Formula  Symmetry  System  Functional  Remark  Result  observed
Al3B4NdO12  R32, #155  -  r²SCAN  -  electric field gradient V_zz at Al 0.38 ×10²¹ V/m²; (V_xx − V_yy)/V_zz at the Al site 0.50; size of the Al NMR quadrupolar coupling C_Q 1.34 MHz; Al NQR frequency ν_NQR (highest line) 0.386 MHz  -
Mo2O12Y5  Pmn21, #31  T/K = 300  r2SCAN+U  -  phonon thermal conductivity 4.2 W m-1 K-1; κ_lat without phonon-isotope scattering 4.2 W m-1 K-1; phonon thermal conductivity for a grain size of 100 nm 2.7 W m-1 K-1; lattice contribution to the thermal diffusivity 1.7 mm²/s; C_V/V 2.45 MJ/(m³ K); heat-capacity-weighted anharmonic linewidth-to-frequency ratio in percent 2.6  -
NiP2RuSr  I-4m2, #119  -  r²SCAN  -  elastic stiffness C11 175 GPa; elastic stiffness C12 41.3 GPa; elastic stiffness C13 62.9 GPa; elastic stiffness C33 111 GPa; elastic stiffness C44 30.8 GPa; elastic stiffness C66 46.5 GPa  -
F8Sb2Sn  C2/m, #12  -  r2SCAN+rVV10 shifted to the HSE06 gap  -  refractive index at 589 nm at 39° to the c axis 1.73; refractive index n_b at 589 nm 1.79; RI at 589 nm (vibration direction 25° from a) 1.83  -
Cs2PbCoBr6  C2/m  -  r2SCAN+U+rVV10  -  mean Bader basin volume V_Bader of Cs 40.3 Å³; mean Bader basin volume V_Bader of Pb 24.6 Å³; mean Bader basin volume V_Bader of Co 11.9 Å³; mean Bader basin volume V_Bader of Br 38.3 Å³  -
MgPt2Al9  I41/amd  -  r²SCAN  -  Re(ε) at 633 nm -13; ε_2 at 633 nm 33  -
K2La2USe6  C2/m  -  HSE  -  calculated electronic band gap 2.59 eV  -
AsP2Sr4  I-42d, #122  -  r2SCAN+rVV10  -  partial DOS of Sr 4d states at E_F per eV and Sr atom 0.31; partial DOS of As 4s states at E_F per eV and As atom 0.008; partial DOS of As 4p states at E_F per eV and As atom 1.81; partial DOS of P 3p states at E_F per eV and P atom 1.55  -
In4Mg5Zn2  Pbam, #55  -  r²SCAN  -  DOS at the Fermi level 0.36 per eV per atom  -
parakeldyshite (Na2ZrSi2O7)  P-1  (110) surface, ending in O over Na, from the bulk band edges  HSE  -  valence band maximum below the vacuum level 7.21 eV  -
CSi  P63mc, #186  -  r2SCAN+SOC  -  r²SCAN bandgap including SOC 2.34 eV  CSi (4H polytype, P63mc): band gap = 3.26 eV
Si2N2O  Cmc21  O on N's site  r²SCAN  some electrons of O_N(-3) may be the host's own  metastable (2-/3-) CTL above the VBM 5.34 eV  -
Fe2PdSn  P3m1, #156  -  r²SCAN  -  calculated electronic band gap 0.00 eV  -
AsGe4Th5  I4/m, #87  -  r²SCAN  -  minimum thorium–germanium bond distance d_min 3.03 Å; minimum thorium–arsenic bond distance d_min 3.04 Å  -
HfMg5  P4/mmm, #123  -  r²SCAN  -  electric field gradient V_zz at Hf 14.9 ×10²¹ V/m²; (V_xx − V_yy)/V_zz at the Hf site 0.00; size of the Hf NMR quadrupolar coupling C_Q 1213 MHz; Hf NQR frequency ν_NQR (highest line) 260 MHz  -
Pm-3m Rb3AuO(110)/I-42d CuInS2(110)  -  -  r2SCAN+rVV10 with HSE06 band edges  -  VBO (film relative to the substrate) 0.908 eV; CBO (film relative to the substrate) 0.693 eV  -
CsI6NaNp  P-31c, #163  -  r2SCAN+U  -  number of 5p electrons per cesium atom in filled states 6.0; normalized first moment of the occupied Cs 5p projected density of states about the VBM -7.25 eV; number of 6d electrons per neptunium atom in filled states 2.3; number of 5f electrons per neptunium atom in filled states 3.9; normalized first moment of the occupied Np 5f projected density of states about the VBM -1.20 eV; number of 5p electrons per iodine atom in filled states 5.4  -
AmEuO8V2  I-4m2, #119  -  r²SCAN  -  enthalpy of formation -3.01 eV per atom  -
C6H12CaCoO12  C2/c, #15  -  HSE  -  max abs(m) in Co atomic spheres 2.65 μ_B  -
Al4HfV2  I4/mmm, #139  using the HfV2Ga4 cell parameters  PET-OMAD-S (machine-learned potential)  without LO-TO splitting  highest phonon wavenumber at q = 0 (without LO–TO splitting) 442 cm⁻¹  -
Bi3SrZr  Pbcm, #57  -  r2SCAN+rVV10  -  partial DOS of Sr 4d states at E_F per eV and Sr atom 0.34; partial DOS of Zr 4d states at E_F per eV and Zr atom 1.02; partial DOS of Bi 6s states at E_F per eV and Bi atom 0.030; partial DOS of Bi 6p states at E_F per eV and Bi atom 0.44  -
CSn3Y5  P63/mcm, #193  -  r²SCAN  -  D(E_F) with spin-orbit interaction 0.66 per eV per atom  -
CaGe2HfO7  C2, #5  -  r²SCAN  signs depend on the cell's orientation  electronic part of the linear electro-optic coefficient r43 -0.25 pm/V; electronic part of the linear electro-optic coefficient r41 0.20 pm/V; electronic part of the linear electro-optic coefficient r32 -0.26 pm/V; electronic part of the linear electro-optic coefficient r61 0.25 pm/V; electronic part of the linear electro-optic coefficient r52 0.20 pm/V; electronic part of the linear electro-optic coefficient r22 0.06 pm/V  -
BaSr4Au2O8  I4/mmm  self-trapped electron  r²SCAN  -  self-trapping energy 0.25 eV; depth of the level below the bottom of the conduction band 1.28 eV; lattice distortion energy 1.03 eV; activation energy for hopping 0.25 eV  -
C2TbW  Pnma, #62  -  r²SCAN  metallic, and in good metals electrons carry most of the heat  B/G 1.80; speed of sound (longitudinal) 5.71 km s⁻¹; S-wave velocity V_S 3.23 km s⁻¹; average elastic wave velocity v_m 3.59 km s⁻¹; Debye temperature θ_D 453 K; κ_min 1.2 W m-1 K-1  -
Fr2I6LiYb  Fm-3m, #225  -  r2SCAN+rVV10  -  calculated electronic band gap 0.00 eV  -
TiTa3Co2  Fmm2  -  r²SCAN  -  Co–Co nearest-neighbor distance 2.50 Å; minimum tantalum–cobalt bond distance d_min 2.57 Å; minimum titanium–cobalt bond distance d_min 2.57 Å  -
GeKLaSe4  P21, #4  -  r2SCAN and r2SCAN+rVV10  -  maximum polar-mode LO frequency ω_LO 315 cm⁻¹  -
C5H7CdCl2NO2  P212121  -  r2SCAN+SOC  -  hole-band spin splitting 0.00 meV; CB spin splitting 0.00 meV  -
Ba4NiP12Pt7  P-1, #2  -  GGA-PBEsol  -  enthalpy of formation -0.90 eV per atom  -
As4InLa2Rh3  P-4m2, #115  -  r²SCAN  -  DOS at the Fermi level 0.37 per eV per atom  -
Co2TaTi  Fm-3m, #225  -  r²SCAN  -  magnitude of m_s(Co) with SOC 1.50 μ_B; total spin magnetization with SOC 2.87 μB per formula unit  -